Heat capacity at 300 K, by material and method

coloradoite (HgTe). In the lab it is 54.81 J/(mol K) (heat capacity, zinc blende, 300 K), 53.8 J/(mol K) (heat capacity, 300 K), 53.16 J/(mol K) (heat capacity, 300 K, handbook value) and 13.097 cal/(mol K) (heat capacity, 298 K). Calculations give 49.28 J/(K mol HgTe) with r2SCAN meta-GGA and 49.14 J/(K mol HgTe) with DFT (PBEsol).

In2S3 (I41/amd). In the lab it is 118 J/(mol K) (heat capacity, 298.15 K, evaluated compilation), 114.6 J/(mol K) (heat capacity, tetragonal, powder, 298.15 K, Tian-Calvet and relaxation calorimetry) and 117.7 J/(mol K) (heat capacity, 298 K). Calculations give 116 J/(K mol In2S3) with r2SCAN meta-GGA.

rock-salt VN (Fm-3m). Measurements give 9.08 cal/(mol K) (heat capacity, 298.15 K, low-temperature calorimetry). Calculations give 39.6 J/(K mol VN) with r2SCAN meta-GGA.

AlB2-type MgB2 (P6/mmm). In the lab it is 11.43 cal/(mol K) (heat capacity, 293 K) and 47.8 J/(mol K) (heat capacity, 298 K). Calculations give 49.26 J/(K mol MgB2) with DFT (PBEsol), 49.5 J/(K mol MgB2) with r2SCAN, quasi-harmonic to first order, at constant pressure, with the electrons' part, if any, 48 J/(K mol MgB2) with PET-OMAD-S (machine-learned potential), 49.8 J/(K mol MgB2) with PBEsol, quasi-harmonic to first order, at constant pressure, with the electrons' part, if any, 48.69 J/(K mol MgB2) with r2SCAN meta-GGA and 48.45 J/(K mol MgB2) with DFT-LDA.